Computed values

Within DFT-r2SCAN, CaBe$_{2}$P$_{2}$ [#164] is found to have a K/μ of 1.30, a longitudinal elastic wave velocity (v$_{l}$) of 8.33 km/s, a transverse sound velocity of 5.13 km/s, a mean sound velocity v$_{m}$ of 5.66 km/s, a Debye temperature of 669 K and a glass limit of κ$_{lat}$ of 1.6 W/(m·K).
Within HSE06+D3, rhombohedral sulphur [#148] (at 0.5 gigapascals) (remark: without LO-TO splitting) is found to have a highest optical phonon frequency at Γ of 498 1/cm. Experimentally, S (R-3) at ambient pressure has a highest zone-centre phonon of 471 cm⁻¹ (183 K, Raman).
Within DFT-r2SCAN, indium(III) sulfide [#167] ((10$\bar{1}$0) plane strained biaxially by -0.5%) is found to have a lowest optical-branch frequency at the BZ center (negative for an imaginary mode) of 65.42 1/cm.
RuMo$_{4}$Ni [#156] (at 7.5 gigapascals) was studied in DFT-r2SCAN, where its DOS within ~0.2 eV of E$_{F}$ equals 0.867 states/eV per atom.
Within r²SCAN with HSE06 band edges, Cl on O's site in SbP5O14 [Pnma] (site 8d at 0.01 0.63 0.16, in the growth that favours it most) is found to have a defect formation energy at mid-gap of 1.34 eV.
ScNi$_{4}$Ga [#65] was studied in DFT-r2SCAN, where its Ga quadrupolar coupling constant C$_{Q}$ (absolute value) equals 34.3 MHz and its highest zero-field quadrupole resonance frequency of the Ga nuclei equals 19.6 MHz.
α-titanium sesquioxide (uniaxial strain ∥ [1$\bar{1}$00]: +3%, transverse dimensions constant) was studied in SOGGA11, where its DOS within ~0.2 eV of E$_{F}$ equals 0.534 states/eV per atom.
Within DFT-r2SCAN, MnFe3Si4 [R3] is found to have a ΔH$_{f}$ of -0.28 eV atom⁻¹.
Within r²SCAN+D3, pyrite-type platinum diantimonide is found to have an average volume per atom of 22.6 Å³/atom. Measurements on it find a volume of 22.28 Å³/atom (diffraction).
Sn$_{4}$CO [#10] was studied in DFT-HSE06, where its DOS within ~0.2 eV of E$_{F}$ equals 0.251 states/eV per atom, its arithmetic mean of the Voigt and Reuss shear moduli equals 16.29 GPa, its E$_{Hill}$ equals 43.69 GPa, its polycrystalline Poisson's ratio ν (Hill average) equals 0.341, its isotropic aggregate V$_{P}$ equals 3.099 km/s and its S-wave velocity of the polycrystalline material equals 1.522 km/s.
Mo$_{3}$Al$_{2}$Ge$_{4}$ [#5] was studied in DFT-r2SCAN, where its Re(ε) at 633 nm equals 18 and its imaginary part of the dielectric function at 633 nm equals 19.
Within r²SCAN+rVV10, glassy ZnO–SnO$_{2}$–In$_{2}$O$_{3}$ (74.5 mol% ZnO, 19.1 mol% SnO$_{2}$, 6.4 mol% In$_{2}$O$_{3}$) (remark: a learned potential made the glass) is found to have a mass density (ρ) of 6.07 g/cm³.
TlThTe$_{2}$Br [#11] was studied in r²SCAN+rVV10, where its ΔH$_{f}$ equals -1.22 eV atom⁻¹.
Neutral $\mathrm{V_{N}}$ (next to 3 Mo and 3 Nb) in Nb$_{3}$MoN$_{4}$ [#187] (32-atom simulation cell) was studied in DFT-r2SCAN, where its DOS within ~0.4 eV of E$_{F}$ equals 0.330 states/eV per atom.
Within DFT-r2SCAN, Ba$_{3}$LaAg$_{4}$ [#6] is found to have a C$_{46}$ of 2.2 GPa.
Within DFT-PBEsol, Li$_{2}$Fe$_{3}$Pd$_{3}$Al$_{8}$ [#221] is found to have a B$_{0}$ of 135 GPa.
Within r²SCAN+SOC, positive charge carriers (holes) in KCdSb [#129] (remark: The undoped crystal's own electrons and holes change the coefficient by 10 μV/K or more up to 10²⁰ per cm³ at 300 K, up to 10²⁰ at 600 K and up to 10²⁰ at 900 K, and the second set's often at heavier doping and lower temperature too. Those values, of which some even have their sign reversed, hang on the gap, and on giving electrons and holes the same relaxation time. r2SCAN usually makes a gap too narrow. HSE06 gives these bands a gap of 0.14 eV) is found to have a peak relaxation-time-normalized power factor at 900 K with S at least 100 μV K⁻¹ in absolute value of 29 ×10¹⁰ W/(m K² s).
Within r²SCAN+U, CrVO$_{3}$ [#161] is found to have a shear modulus of 106 GPa and a modulus of elasticity of 275 GPa.
Within HSE06+SOC, conduction-band electrons in BaZrWO$_{6}$ [#163] is found to have a 900 K Seebeck coefficient when doped to 1e+18 carriers per cubic centimeter of -817 uV/K, a 900 K Seebeck coefficient when doped to 1e+19 carriers per cubic centimeter of -619 uV/K, a 900 K Seebeck coefficient when doped to 1e+20 carriers per cubic centimeter of -420 uV/K and a 900 K Seebeck coefficient when doped to 1e+21 carriers per cubic centimeter of -222 uV/K.
EuIr$_{2}$ [#227] was studied in DFT-r2SCAN, where its Fermi-level density of states g(E$_{F}$) in the presence of SOC equals 1.54 per eV per atom.
Within DFT-r2SCAN, In$_{2}$RuO$_{6}$ [#13] is found to have an average volume per atom of 11.4 Å³/atom.
Within DFT (LDA), K2Tl2SeS3 [Fmm2] is found to have a hole effective mass (harmonic mean over directions) of 0.882 m₀ and a formation energy referenced to the I4/mcm phases of KTlSe$_{2}$ and KTlS$_{2}$ of 4.464 meV atom⁻¹.
Fe$_{3}$Sn$_{2}$ [#62] was studied in r²SCAN+SOC, where its magnetocrystalline anisotropy constant equals 0.80 MJ/m³, its magnetocrystalline energy equals 0.14 meV per magnetic atom, its anisotropy field equals 1.9 T, its hardness parameter κ equals 0.93, its theoretical limit of the magnetic energy product (BH)_max equals 232 kJ/m³ and its spin magnetization equals 1.08 T. As measured, Fe3Sn2 (R-3m) has a net moment of 1.26 μB/atom (roughly, at 5 K, by magnetometry, on a single crystal).
Y4Co4Al [C2/m] was studied in DFT-r2SCAN, where its Drude plasma energy ħΩ_p equals 1.65 eV, its RMS Fermi velocity equals 1.69 ×10⁵ m/s, its product of resistivity and mean free path equals 33.0 ×10⁻¹⁶ Ω m², its ħω_p,min equals 1.51 eV, its ħω_p (max) equals 1.77 eV and its resistivity–mean free path product along the best axis equals 29.9 ×10⁻¹⁶ Ω m².
Within DFT-r2SCAN, the (100) surface of Mg$_{2}$Rh$_{5}$GeB$_{2}$ [#127] (Mg termination above Rh) is found to have a workfunction of 4.20 eV.
Nd$_{3}$O$_{3}$(PO$_{4}$) [#12] was studied in DFT-r2SCAN (remark: 4f levels left out), where its energy above hull (E$_{hull}$) equals 0.0 meV atom⁻¹ and its calculated density equals 5.67 g/cm³.
tin(IV) sulfide [#166] was studied in r²SCAN+SOC, where its carrier concentration n = p in the undoped material at 900 K equals 1.3e+16 cm⁻³.
Fr$_{2}$PoBr$_{2}$Cl$_{4}$ [#139] was studied in r²SCAN+rVV10, where its Br quadrupolar coupling constant C$_{Q}$ (absolute value) equals 241 MHz, its highest zero-field quadrupole resonance frequency of the Br nuclei equals 121 MHz, its main component V$_{zz}$ of the EFG tensor at Cl equals 14.1 ×10²¹ V/m², its quadrupole asymmetry parameter for chlorine equals 0.05, its Cl quadrupolar coupling constant C$_{Q}$ (absolute value) equals 27.9 MHz and its highest zero-field quadrupole resonance frequency of the Cl nuclei equals 13.9 MHz.
Sc2AsTe [P63/mmc] was studied in DFT-PBEsol, where its average volume per atom equals 22.0 Å³/atom.
ditantalum silicide [#140] (uniaxial strain ∥ [110]: +1.6%) was studied in DFT-HSE06, where its theoretical E$_{g}$ equals 0.00 eV. Measurements on unstrained Ta2Si (I4/mcm) find a band gap of 0 eV (metallic, no gap).
Sr$_{4}$MnTiO$_{8}$ [#65] was studied in r²SCAN+U, where its RMS atomic displacement (Ti, a axis, 298 K) equals 0.056 Å, its square root of the b-axis mean-square displacement of Ti at 298 K equals 0.066 Å, its rms displacement of Ti along c at 298 K equals 0.057 Å, its RMS atomic displacement (O, a axis, 298 K) equals 0.081 Å, its square root of the b-axis mean-square displacement of O at 298 K equals 0.078 Å and its rms displacement of O along c at 298 K equals 0.081 Å.
Within DFT-r2SCAN, Ca$_{3}$La [#166] is found to have an average volume per atom of 42.0 Å³/atom.